[DFT-r2SCAN] monoclinic Ag₃Zn₂ (space group No. 12): volume = 15.9 Å³/atom
[PET-OMat-S (machine-learned potential)] monoclinic CoNi₂ (space group No. 12), -3% uniaxial strain along [010]: volume = 10.7 Å³/atom
[r2SCAN+rVV10] K3Pa2NpSe6 (space group C2/m): volume = 29.3 Å³/atom
[DFT-r2SCAN] monoclinic Ag₈AuZn₂ (space group No. 12): volume = 16.7 Å³/atom
[DFT-r2SCAN] In(IO3)3 (space group R-3): volume = 15.3 Å³/atom; vs lab value: volume = 15.03 Å³/atom (293 K, diffraction)
[DFT-r2SCAN] Gd5Si3 (space group P63/mcm): volume = 25.6 Å³/atom; vs lab value: volume = 25.19 Å³/atom (diffraction)
[DFT-r2SCAN] tetragonal Mg₄Ru₂CuAg (space group No. 123), 1 + 1 superlattice: volume = 15.5 Å³/atom
[DFT-r2SCAN] rhombohedral TaNbC₂ (space group No. 166): volume = 11.2 Å³/atom